Calculated properties

## CsCl-type lead(II) sulfide
DFT-r2SCAN results
ΔH_f: -0.40 eV per atom
experimental value: PbS (Fm-3m): formation enthalpy -100 kJ/mol (298 K)

## SrCaAs2 (P-62m, hexagonal)
r2SCAN+rVV10 results
ab-plane effective electron mass: 9.0 m0
electron effective mass along the c axis: 0.095 m0

## KHgIn3 (I4mm, tetragonal)
DFT-r2SCAN results
real part of the dielectric function at 633 nm: -1.1
imaginary part of the relative permittivity at 633 nm: 23

## Pu(OH)2Br (P2_1/m, monoclinic)
r2SCAN shifted to the HSE06 gap results
long-wavelength index of refraction: 1.88
ε_∞: 3.55
real refractive index (589 nm): 1.92
optical birefringence (λ → ∞): 0.063
birefringence at a wavelength of 589 nm: 0.070
Abbe number V_d: 38

## LiO(0001) (P6_3/mmc)/Ta2O5(100) (C2/c) interface
r2SCAN+rVV10 with HSE06 band edges results
band offset VBM(LiO) − VBM(Ta2O5): 3.33 eV
band offset CBM(LiO) − CBM(Ta2O5): 3.01 eV

## cubic YOH (F-43m, cubic)
DFT-r2SCAN results
ρ_calc: 4.788 g/cc
mean nearest-neighbour (NN) spacing: 2.285 Å
lattice constant a: 5.277 Å
avg. distance from Y to its 8 NNs: 2.285 Å

## K3B6O10Cl (KBOC) (R3m, rhombohedral)
rev-vdW-DF2 results
lattice constant a: 10.098 Å
cell length c: 8.858 Å
experimental value: a = 10.062, c = 8.836 Å (293 K, diffraction)

## ScRhPtSn (I-4m2, tetragonal), +1.5% equibiaxial strain in (110)
DFT (LDA) results
near-Fermi-level density of states (DOS, window half-width ≈ 0.2 eV): 0.493 states/eV per atom
mean Fermi velocity ⟨v_F⟩: 2.641 10⁵ m/s

## RbEu2Cl6 (P-31m, trigonal)
r2SCAN+rVV10 results
europium site moment: 6.45 Bohr magnetons

## lonsdaleite germanium, substitutional As (As_{Ge}), growth conditions giving the lowest defect formation energy
r2SCAN with HSE06 band edges results
remark: further charges may be stable
defect formation energy at the valence band maximum (q = +1): 0.40 eV
defect formation energy at the valence band maximum (q = 0): 0.78 eV

## TmAu(110) (Pm-3m)/Zn2SnO4(010) (Imma) [spinel (110)]
r2SCAN+rVV10 results
minimum atom–atom distance between film and substrate: 2.03 Å
interface dipole barrier: -0.46 eV

## Hf3Sc on amorphous Al2O3
DFT-r2SCAN results
remark: a learned potential made the glass; this method failed a lab check: effective work function on HfO₂
effective metal work function: 3.688 eV

## LiSc2TaO6 (R3, rhombohedral)
DFT-HSE06 results
minimum optical phonon frequency ω_min at the Γ point (imaginary modes negative): 156.7 cm^-1

## ilmenite-type calcium stannate, -1% equibiaxial strain in (0001)
DFT-r2SCAN results
volume per atom: 13.2 Å³/atom
experimental value: unstrained CaSnO3 (R-3): volume 13.29 Å³/atom (diffraction)

## Na3BiO4 (P2/c, monoclinic)
DFT-r2SCAN results
electron effective mass m_n* (density of states): 0.42 m0
effective DOS N_c (T = 300 K): 6.9e+18 cm^-3
energy difference between the first and second conduction bands: 1.66 eV
hole effective mass: 5.5 m0
hole density-of-states effective mass: 9.7 m0
effective density of states at the valence band edge at room temperature: 7.6e+20 cm^-3

## Hf2NiP(010) surface (P2_1/m, monoclinic), 7.1 Å slab
DFT (LDA) results
computed VBM–CBM gap: 0.00 eV

## ZrNiSb (F-43m, cubic)
DFT-r2SCAN results
ΔH_f: -0.69 eV per atom

## Fe3Ni3Ga2 (Pmmm, orthorhombic)
DFT-r2SCAN results
K_0: 178 GPa

## SrSnSe3 (Pnma, orthorhombic)
r2SCAN+rVV10 results
first moment of the normalized strontium partial phonon density of states: 101 cm^-1
first moment of the normalized tin partial phonon density of states: 126 cm^-1
first moment of the normalized selenium partial phonon density of states: 133 cm^-1

## ScAl3N4(010) (Cm) [wurtzite (11-20)]/ZnSnF6(01-12) (R-3)
r2SCAN+rVV10 results
work of separation: 2.13 J m-2
minimum atom–atom distance between film and substrate: 1.74 Å
interface dipole barrier: -3.37 eV

## LuOs3B2 (P6/mmm, hexagonal)
DFT-r2SCAN results
plasma frequency: 4.40 eV
rms electron group velocity at E_F: 4.66 ×10⁵ m/s
ρ_0λ product: 12.8 ×10⁻¹⁶ Ω m²
ω_p,min: 3.90 eV
largest principal plasma frequency: 5.26 eV
ρλ along the most favorable axis: 10.0 ×10⁻¹⁶ Ω m²

## Ba2Rh2Sn(20-1) surface (C2/c, monoclinic)
DFT-r2SCAN results
surface energy per unit area: 0.64 J m-2

## LaGaTeO6 (P-31c, trigonal)
DFT-r2SCAN results
O 2p PDOS per atom integrated over occupied states: 4.9
occupied O 2p band centre relative to the VBM: -1.93 eV

## C10H18BaN2O18 (C2/m, monoclinic)
r2SCAN+rVV10 results
volume per atom: 8.9 Å³/atom